Calculated properties

Pb2HfZrO6 [R3] by G0W0 with spin-orbit coupling => calculated band gap 4.22 eV
trigonal SnHf₂S₂Se₄ [#156], +3% (0001) biaxial strain by HSE06+D3(BJ) => calculated band gap 1.09 eV
triclinic AgSc₂O₆P [#2] by r2SCAN+rVV10 => magnetization M 0.00 Bohr magnetons per atom
tetragonal Al₂Ni₃Si₃(2 0 3) [#129], spin-restricted by r²SCAN => work function φ 4.76 eV
tetragonal Sn₃PtK [#107] by r²SCAN => K-site Vzz 0.77 ×10²¹ V/m², quadrupole asymmetry parameter for potassium 0.00, modulus of the potassium nuclear quadrupole coupling e²Qq/h 1.12 MHz, frequency of the uppermost K NQR line 0.559 MHz
monoclinic SnNS [#14] by r2SCAN with spin–orbit coupling => Seebeck coefficient along the most conductive principal axis at 900 K without doping -93 uV/K
orthorhombic VCuK₂Te₄ [#70] by r2SCAN+rVV10 => average atomic basin volume of potassium from Bader analysis 22.9 Å3, average atomic basin volume of copper from Bader analysis 16.2 Å3, average atomic basin volume of vanadium from Bader analysis 12.4 Å3, average atomic basin volume of tellurium from Bader analysis 46.4 Å3
orthorhombic AlZn₁₄Ag [#38] by r²SCAN => K0 70 GPa
triclinic GaPtF₆ [#2] by r2SCAN shifted to the HSE06 gap => refractive index at 589 nm in a direction 50° from the a axis 1.69, refractive index at 589 nm in a direction 36° from the b axis 1.71, 589 nm refractive index for polarization 55° off the c-axis 1.74
2H-MoTe2 [P63/mmc] by rVV10 => lowest zone-center optical phonon frequency (negative if imaginary) 22.86 1/cm, Tr(κL)/3 at 300 K 13.94 W m-1 K-1, lattice thermal conductivity κ⊥ (normal to c) at 300 K 19.76 W m-1 K-1, average κL at 300 K (isotopically pure) 14.81 W m-1 K-1 [experiment: thermal conductivity = 19 W/(m K) (single crystal, in the basal plane, 300 K, beam-offset TDTR)]
trigonal ZnBeTe₂(11-20) [#156], 4.1 Å thick layer by GGA-PBEsol => surface electron affinity (EA) 2.99 eV
Ca2Ni4ZnP3 [P-4m2] by r²SCAN => average atomic basin volume of calcium from Bader analysis 12.2 Å3, average atomic basin volume of nickel from Bader analysis 13.1 Å3, average atomic basin volume of zinc from Bader analysis 13.2 Å3, average atomic basin volume of phosphorus from Bader analysis 18.3 Å3